Calculated properties

Calculations on strontium aluminate (P6<sub>3</sub>, No. 173) with r²SCAN yield a ∂E<sub>g</sub>/∂p of 56.2 meV/GPa, a calculated change in band gap per unit volumetric strain of -4.88 eV, a calculated volume deformation potential of the minimum direct band gap of -4.88 eV and a bulk modulus of 86.9 GPa.
Calculations on NbSrF<sub>6</sub> (C2, No. 5) with r²SCAN yield a ∂E<sub>g</sub>/∂p of 61.4 meV/GPa, a calculated change in band gap per unit volumetric strain of -0.68 eV, a calculated volume deformation potential of the minimum direct band gap of -0.74 eV, a normalized volume derivative of the magnetic moment, (V/M)(dM/dV) of 0.06 and a bulk modulus of 11.1 GPa.
With r²SCAN, we obtain for Mo<sub>2</sub>CoS<sub>4</sub> (C2/c, No. 15) a ∂E<sub>g</sub>/∂p of -10.6 meV/GPa, a calculated change in band gap per unit volumetric strain of 1.06 eV, a calculated volume deformation potential of the minimum direct band gap of 0.04 eV, a normalized volume derivative of the magnetic moment, (V/M)(dM/dV) of 0.83 and a bulk modulus of 100 GPa.
With r²SCAN+rVV10, we obtain for AuRb<sub>2</sub>As (Cmcm, No. 63) a ∂E<sub>g</sub>/∂p of -46.1 meV/GPa, a calculated change in band gap per unit volumetric strain of 0.99 eV, a calculated volume deformation potential of the minimum direct band gap of 0.99 eV and a bulk modulus of 21.6 GPa.
With r²SCAN, we obtain for CoCa<sub>6</sub>N<sub>5</sub> (P6<sub>3</sub>/mcm, No. 193) a ∂E<sub>g</sub>/∂p of -14.1 meV/GPa, a calculated change in band gap per unit volumetric strain of 1.17 eV, a calculated volume deformation potential of the minimum direct band gap of 1.17 eV, a normalized volume derivative of the magnetic moment, (V/M)(dM/dV) of 0.10 and a bulk modulus of 82.8 GPa.
Calculations on InAgTeSe (Cc, No. 9) with r²SCAN+rVV10 yield a ∂E<sub>g</sub>/∂p of 38.0 meV/GPa, a calculated change in band gap per unit volumetric strain of -1.84 eV, a calculated volume deformation potential of the minimum direct band gap of -1.84 eV and a bulk modulus of 48.6 GPa.
Experiment gives In2S3 (I41/amd) a bulk modulus of 63 GPa (powder, high-pressure X-ray diffraction). Experiment gives In2S3 (spinel, Fd-3m) a pressure slope of the gap of 76 meV/GPa (298 K, indirect gap, optical absorption). Calculations on indium sulfide (Cmc2<sub>1</sub>, No. 36) with r²SCAN+rVV10 yield a ∂E<sub>g</sub>/∂p of -13.2 meV/GPa, a calculated change in band gap per unit volumetric strain of 0.46 eV, a calculated volume deformation potential of the minimum direct band gap of -0.17 eV and a bulk modulus of 34.7 GPa.
With r²SCAN+rVV10, we obtain for ScCu<sub>2</sub>YTe<sub>4</sub> (P2/m, No. 10) a ∂E<sub>g</sub>/∂p of -67.5 meV/GPa, a calculated change in band gap per unit volumetric strain of 3.36 eV, a calculated volume deformation potential of the minimum direct band gap of 1.71 eV and a bulk modulus of 49.7 GPa.
With r²SCAN+rVV10, we obtain for Sn<sub>2</sub>CdBeAs<sub>4</sub> (I-4, No. 82) a ∂E<sub>g</sub>/∂p of 57.0 meV/GPa, a calculated change in band gap per unit volumetric strain of -3.62 eV, a calculated volume deformation potential of the minimum direct band gap of -3.62 eV and a bulk modulus of 63.6 GPa.
With r²SCAN, we obtain for Na<sub>2</sub>(H<sub>2</sub>SeO<sub>3</sub>)(SeO<sub>4</sub>)·H<sub>2</sub>O (Cmc2<sub>1</sub>, No. 36) a ∂E<sub>g</sub>/∂p of 2.7 meV/GPa, a calculated change in band gap per unit volumetric strain of -0.08 eV, a calculated volume deformation potential of the minimum direct band gap of -0.05 eV and a bulk modulus of 30.7 GPa.
With r²SCAN, we obtain for Mg<sub>2</sub>CuLaSe<sub>4</sub> (Cmcm, No. 63) a ∂E<sub>g</sub>/∂p of -8.3 meV/GPa, a calculated change in band gap per unit volumetric strain of 0.56 eV, a calculated volume deformation potential of the minimum direct band gap of -0.06 eV and a bulk modulus of 66.7 GPa.
With r²SCAN+rVV10, we obtain for InBi<sub>3</sub>Te<sub>6</sub> (R3m, No. 160) a ∂E<sub>g</sub>/∂p of -153 meV/GPa, a calculated change in band gap per unit volumetric strain of 4.21 eV, a calculated volume deformation potential of the minimum direct band gap of 3.32 eV and a bulk modulus of 27.5 GPa.
With r²SCAN+rVV10, we obtain for C<sub>14</sub>H<sub>16</sub> (P-1, No. 2) a ∂E<sub>g</sub>/∂p of -54.6 meV/GPa, a calculated change in band gap per unit volumetric strain of 0.60 eV, a calculated volume deformation potential of the minimum direct band gap of 0.78 eV and a bulk modulus of 11.1 GPa.
With r²SCAN, we obtain for TiSnO4 (Cm) a ∂E<sub>g</sub>/∂p of 3.8 meV/GPa, a calculated change in band gap per unit volumetric strain of -0.74 eV, a calculated volume deformation potential of the minimum direct band gap of -0.74 eV and a bulk modulus of 192 GPa.
Calculations on Mn<sub>2</sub>SrAsP (I4mm, No. 107) with r²SCAN yield a ∂E<sub>g</sub>/∂p of -44.7 meV/GPa, a calculated change in band gap per unit volumetric strain of 2.36 eV, a calculated volume deformation potential of the minimum direct band gap of 1.77 eV, a normalized volume derivative of the magnetic moment, (V/M)(dM/dV) of 0.40 and a bulk modulus of 52.9 GPa.
With r²SCAN+rVV10, we obtain for MoWTeSe<sub>3</sub> (P3m1, No. 156) a ∂E<sub>g</sub>/∂p of 19.9 meV/GPa, a calculated change in band gap per unit volumetric strain of -0.76 eV, a calculated volume deformation potential of the minimum direct band gap of -1.97 eV and a bulk modulus of 38.0 GPa.
With r²SCAN+U, we obtain for Ga<sub>7</sub>Fe<sub>9</sub>O<sub>24</sub> (P1, No. 1) a ∂E<sub>g</sub>/∂p of -3.4 meV/GPa, a calculated change in band gap per unit volumetric strain of 0.65 eV, a calculated volume deformation potential of the minimum direct band gap of 0.64 eV, a normalized volume derivative of the magnetic moment, (V/M)(dM/dV) of 0.08 and a bulk modulus of 191 GPa.
Calculations on TaMnO<sub>3</sub>F (P-1, No. 2) with r²SCAN+U yield a ∂E<sub>g</sub>/∂p of -47.5 meV/GPa, a calculated change in band gap per unit volumetric strain of 5.50 eV, a calculated volume deformation potential of the minimum direct band gap of 5.28 eV, a normalized volume derivative of the magnetic moment, (V/M)(dM/dV) of 0.08 and a bulk modulus of 116 GPa.
With r²SCAN+rVV10, we obtain for Sn<sub>4</sub>GeS<sub>6</sub> (Cc, No. 9) a ∂E<sub>g</sub>/∂p of -83.7 meV/GPa, a calculated change in band gap per unit volumetric strain of 1.87 eV, a calculated volume deformation potential of the minimum direct band gap of 1.54 eV and a bulk modulus of 22.3 GPa.
Calculations on Al<sub>2</sub>AuAgO<sub>4</sub> (P-6m2, No. 187) with r²SCAN yield a ∂E<sub>g</sub>/∂p of 10.2 meV/GPa, a calculated change in band gap per unit volumetric strain of -1.86 eV, a calculated volume deformation potential of the minimum direct band gap of 2.32 eV and a bulk modulus of 181 GPa.
Calculations on MnGeO4 (I41md) with r²SCAN+U yield a ∂E<sub>g</sub>/∂p of 26.0 meV/GPa, a calculated change in band gap per unit volumetric strain of -6.41 eV, a calculated volume deformation potential of the minimum direct band gap of -6.13 eV, a normalized volume derivative of the magnetic moment, (V/M)(dM/dV) of 0.51 and a bulk modulus of 247 GPa.
Calculations on CoCa<sub>2</sub>BaF<sub>8</sub> (P2/m, No. 10) with r²SCAN+U yield a ∂E<sub>g</sub>/∂p of 12.4 meV/GPa, a calculated change in band gap per unit volumetric strain of -0.95 eV, a calculated volume deformation potential of the minimum direct band gap of -0.81 eV, a normalized volume derivative of the magnetic moment, (V/M)(dM/dV) of 0.03 and a bulk modulus of 76.6 GPa.
Calculations on Rb2As3 (Fmmm) with r²SCAN+rVV10 yield a ∂E<sub>g</sub>/∂p of 17.0 meV/GPa, a calculated change in band gap per unit volumetric strain of -0.27 eV, a calculated volume deformation potential of the minimum direct band gap of -0.34 eV and a bulk modulus of 15.8 GPa.
With r²SCAN, we obtain for La2IrO5 (I4/m) a ∂E<sub>g</sub>/∂p of -14.5 meV/GPa, a calculated change in band gap per unit volumetric strain of 1.91 eV, a calculated volume deformation potential of the minimum direct band gap of 1.28 eV, a normalized volume derivative of the magnetic moment, (V/M)(dM/dV) of 0.77 and a bulk modulus of 132 GPa.